## (103)-oriented Zr$_2$ScN$_3$ surface (Immm)
r²SCAN results
remark: on (103), N next to Zr, H to N and Zr
r2SCAN activation energy for dissociation of adsorbed NH$_3$: 0.69 eV
r2SCAN saddle-point energy for NH$_3$ dissociation: -0.041 eV

## Cu$_2$Li$_2$TeO$_6$ (C2/m)
r²SCAN results
centroid of the Li-projected phonon DOS: 309 cm^-1
centroid of the Cu-projected phonon DOS: 206 cm^-1
centroid of the Te-projected phonon DOS: 248 cm^-1
centroid of the O-projected phonon DOS: 448 cm^-1

## SnZn3Se3Te (P3m1)
PET-OMat-S (machine-learned potential) results
ΔE$_f$: -0.5 eV atom⁻¹

## Sr on Ga2AsSb(001)
r²SCAN with HSE06 band edges results
remark: this method failed a lab check: a barrier's change between two contacts on one III–V crystal; this method failed a lab check: a barrier's change between two nitrides or other such compounds on Si or Ge
Φ$_{Bn}$: -0.175 eV
Φ$_{Bp}$: 0.586 eV

## GaYBa$_2$S$_5$ (Cmc2$_1$)
r²SCAN+rVV10 results
formation energy relative to the convex hull: 21 meV/atom
cohesive energy E$_c$: 5.09 eV atom⁻¹
D$_{calc}$: 4.21 g/cm³

## Zn$_4$Ni$_5$V (P4/mmm)
r²SCAN results
R(450 nm): 48 %
R(550 nm): 58 %
R(633 nm): 62 %
R(650 nm): 62 %

## Fe$_2$SiO$_4$ (iron(II) orthosilicate) (Fddd)
r²SCAN results
largest atomic magnetic moment: 3.34 μB
magnetic polarization J: 0.00 T
energy of the lowest non-ferromagnetic order relative to the ferromagnetic state: -27 meV per magnetic atom
experimental value: Fe2SiO4 (fayalite, Pnma): ordered moment 3.83 μB (for Fe, 35 K, M2 site, neutron diffraction)

## CaRa$_4$Cl$_{10}$ (I4/m)
r²SCAN+rVV10 results
formation energy relative to the convex hull: 44 meV/atom
cohesive energy E$_c$: 4.36 eV atom⁻¹
D$_{calc}$: 4.40 g/cm³
spin-orbit-corrected formation energy per atom: -2.891 eV atom⁻¹

## AlPdMg$_2$ (P6$_3$/mmc)
TPSS results
ΔE$_f$: -0.5 eV atom⁻¹

## Sc$_5$PTe$_5$ (C2/m)
r²SCAN+rVV10 results
incompressibility: 62 GPa

## SnSr$_2$SbP (P2$_1$/m)
r²SCAN+rVV10 results
shear modulus G: 14.6 GPa
elastic modulus: 38.6 GPa
Poisson's ratio σ: 0.32
D$_{calc}$: 4.48 g/cm³
bulk modulus: 35.6 GPa
A^U: 1.2

## PdNaRb$_2$F$_6$ (I4/mmm)
r²SCAN results
⟨q$_{Bader}$⟩(Rb): 0.91 e
⟨q$_{Bader}$⟩(Na): 0.90 e
⟨q$_{Bader}$⟩(Pd): 1.59 e
⟨q$_{Bader}$⟩(F): -0.72 e

## Al$_2$Pd (Fm-3m)
r²SCAN results
electron-phonon coupling strength: 0.42
relative contribution of the three lowest phonon branches to λ: 54 %
superconducting critical temperature T$_c$: 0.40 K
anisotropic superconducting transition temperature: 0.41 K
Tc (McMillan): 0.50 K
critical temperature T$_c$ estimated with the Allen–Dynes equation: 0.51 K

## VMn$_2$O$_9$ (P2$_1$)
r²SCAN+U+rVV10 and HSE06 results
high-frequency dielectric constant ε$_∞$: 4.61
refractive index n: 2.15
birefringence Δn: 0.452
normal-incidence reflectance below the band gap: 0.133
electronic dipole polarizability: 21.2 Å³ per formula unit
maximum polar LO phonon wavenumber: 1084 cm^-1

## orthorhombic yttrium tungstate (Pbcn), lithium interstitial ($\mathrm{Li_{i}}$)
the study of a defect (r²SCAN, against HSE06's band edges) results
mid-gap defect formation energy in the most favourable chemical-potential limit: 0.27 eV
energy to form the interstitial from its elemental reservoir at a mid-gap Fermi level: -2.64 eV

## ZnNiMnF6 (P-31c)
r²SCAN+U results
atomic volume: 12 A^3/atom

## VIn$_2$ScO$_6$ (R3), T/K = 300
r²SCAN+U results
phonon frequency below which 50% of the heat is carried: 68 cm^-1
phonon frequency below which 90% of the heat is carried: 162 cm^-1

## monoclinic LaTaO4 (P21/c), interstitial Ta
r²SCAN with HSE06 band edges results
remark: further charges may be stable
zero-phonon line (ZPL) for hole capture at q = +3: 3.84 eV
Franck–Condon shift for hole capture at charge +3: 1.29 eV
vertical emission energy for radiative hole capture by the +3 state: 2.55 eV
luminescence band width at 300 K for capture of a hole by the defect with charge +3: 0.69 eV

## PtMn$_4$Hf$_5$ (P4/mmm)
r²SCAN results
calculated band gap: 0.0 eV

## chalcopyrite BeGeAs$_2$
DD-r²SCANH with spin-orbit coupling results
excess of the smallest direct bandgap over the fundamental bandgap at the DD-r2SCANH level: 0.45 eV

## α-VSr$_2$O$_4$ (I4/mmm)
HSE06 results
calculated minimum direct band gap: 2.62 eV
experimental value: VSr2O4 (I4/mmm): band gap 0.2 eV (film, optical conductivity)

## YMg$_2$As$_2$, (11-20) film, slab thickness of about 11 Å, indexed in the ordered cell, Mg atoms nearest the surface replaced with In
HISS+SOC results
calculated band gap: 0.0 eV

## Cu$_3$Co$_2$W$_3$ (P-62m)
MACE-MPA-0 (machine-learned potential) results
incompressibility: 218 GPa

## C$_4$H$_2$N$_5$O$_6$Rb (Pc)
r²SCAN+rVV10 results
K/μ: 2.25
longitudinal sound velocity: 3.91 km s⁻¹
shear sound velocity: 2.07 km s⁻¹
Debye-averaged speed of sound: 2.31 km s⁻¹
T$_{Debye}$: 303 K
minimum lattice thermal conductivity: 0.87 W/mK